First-principles data

We ran r2SCAN+U on Mg3VO4 (magnesium vanadium oxide) [P2/c, no. 13] and found that its modulus of rigidity (G) is 127 GPa, its Young's modulus is 306 GPa, its Poisson's ratio σ is 0.20, its crystallographic density D_x is 4.11 g/cm3, its bulk modulus −V(∂P/∂V) is 171 GPa and its universal anisotropy factor A_U is 0.00.
When HoSeF [Pnma] is calculated with r2SCAN, the V_zz(Se) is 1.78 ×10²¹ V/m², the EFG asymmetry (Se) is 0.76, the V_zz(F) is -2.07 ×10²¹ V/m² and the EFG asymmetry (F) is 0.06.
We ran HSE06 + SOC on holes in Cu2MgRh4S8 (copper magnesium rhodium sulfide) [R-3m, no. 166] and found that its thermoelectric power (TEP) at 600 K with doping of 1e+18 per cubic centimetre is 786 uV/K, its thermoelectric power (TEP) at 600 K with doping of 1e+19 per cubic centimetre is 597 uV/K, its thermoelectric power (TEP) at 600 K with doping of 1e+20 per cubic centimetre is 398 uV/K and its thermoelectric power (TEP) at 600 K with doping of 1e+21 per cubic centimetre is 199 uV/K.
We ran r2SCAN+rVV10 on Ba2Y3Te6 (barium yttrium telluride) [C2/m, no. 12] and found that its elastic modulus c11 is 68.1 GPa, its elastic modulus c12 is 19.1 GPa, its elastic modulus c13 is 26.6 GPa, its elastic modulus c22 is 68.0 GPa, its elastic modulus c23 is 26.5 GPa and its elastic modulus c33 is 60.3 GPa.
When Co8Au [I4/mmm] is calculated with r2SCAN, the μ_0M_s is 1.66 T and the spin polarization ratio at the Fermi level is -62 %.
We ran SCAN on MgY3C [Pm-3m] (on the lattice of MgY3O) and found that its DOS within ~0.2 eV of E_F is 1.244 states/eV per atom.
When the Mn-Nb-Ga compound Mn2NbGa [P4/mmm, no. 123] is calculated with r2SCAN, the interband contribution to ε_2 at 3 eV is 20 and the interband contribution to ε_2 at 5 eV is 12.
We ran r2SCAN on Cs2AlP3O10 [P21/c, no. 14] and found that its Cs 5p orbital occupancy per atom is 6.0, its Cs 5p-band center vs. VBM (occupied states) is -6.21 eV, its Al 3p orbital occupancy per atom is 0.8, its Al 3p-band center vs. VBM (occupied states) is -5.80 eV, its P 3p orbital occupancy per atom is 1.1 and its P 3p-band center vs. VBM (occupied states) is -5.71 eV.
When a neutral vanadium-site vacancy in ZnV2O4 (zinc vanadium oxide) [I41/a, no. 88] (vanadium-rich environment) is calculated with r2SCAN+U, the defect formation energy is 3.97 eV.
When the Ta-Pt-Sn compound Ta2PtSn3 [P2/c, no. 13] is calculated with r2SCAN, the volume is 21.7 Å³ per atom.
When InTe [Fm-3m] (at 1.5 GPa) is calculated with SG4, the calculated E_gap is 0.00 eV. Experiment gives InTe (I4/mcm) at ambient pressure a band gap of 0.22 eV (polycrystal, optical absorption).
We ran r2SCAN on TaO(AsO4) [P4/n, no. 85] and found that its specific heat capacity at constant volume c_V (T = 298 K) is 0.371 J/g·K.